| crystal | space group | case | theory | remark | result | experiment |
|---|---|---|---|---|---|---|
| Li2Cu2O(SO4)2 | P4_2, #77 | - | HSE06 | - | calculated minimum direct energy gap 3.61 eV | - |
| Na2CrSnBr6 | P1, #1 | - | r²SCAN+U+rVV10 | - | occupation n_3d per Cr atom 4.6; DOS-weighted average of E − E_VBM over occupied Cr 3d states -2.08 eV; occupation n_5s per Sn atom 1.9; DOS-weighted average of E − E_VBM over occupied Sn 5s states -5.74 eV; occupation n_5p per Sn atom 1.4; occupation n_4p per Br atom 5.5 | - |
| LaPdCuP2 | I-4m2, #119 | - | r2SCAN | - | unsigned quadrupole coupling constant (QCC) of Cu 1.69 MHz; highest-frequency Cu NQR line 0.844 MHz; principal EFG component V_zz at the P site 9.16 ×10²¹ V/m²; quadrupole asymmetry parameter for phosphorus 0.05 | - |
| Ni4Rh5 | I4/mmm, #139 | - | r2SCAN | - | volume magnetization μ_0M 0.78 T; spin polarisation at the Fermi level -34 % | - |
| Am2O2Cl | P-3m1, #164 | - | r2SCAN | - | abs. cross section per particle volume (small sphere in water, 400–700 nm) 6.1 μm²/μm³ | - |
| MgTa2O6 | P42/mnm | - | HSE06 | - | calculated minimum direct energy gap 4.49 eV | band gap = 4.28 eV (absorption edge in optical transmission) |
| Tl3MnIn3Br8 | R-3m | - | r²SCAN+U+rVV10 | - | average spin moment m_s per Mn site including the moments it induces 5 μB | - |
| Sr3As2S6 | C2/c, #15 | - | HSE06 | - | calculated bandgap 1.89 eV | - |
| FePtPdNi | Pmm2, #25 | -1.2% biaxial strain parallel to (100) | EAM (force field) | - | strain energy 2.002 meV per atom; average in-plane stress (tensile positive) -2.141 GPa | - |
| SrYInSnO6 | R3 | - | MACE-MPA-0 (machine-learned potential) | - | lowest zone-center optical phonon frequency (negative if imaginary) 104.3 cm^-1 | - |
| amorphous ZrSiO4 | - | interstitial Na, mean over sites, Fermi level at the valence band's top, against bcc Na | r2SCAN | the same calculation in HSE06 failed its lab check; a learned potential made the glass | E_f (q = +1) -4.53 eV; E_f (q = 0) -0.64 eV | - |
| La3Co2Ga9 | Immm, #71 | - | r2SCAN | - | volume 19.0 Å³/atom | - |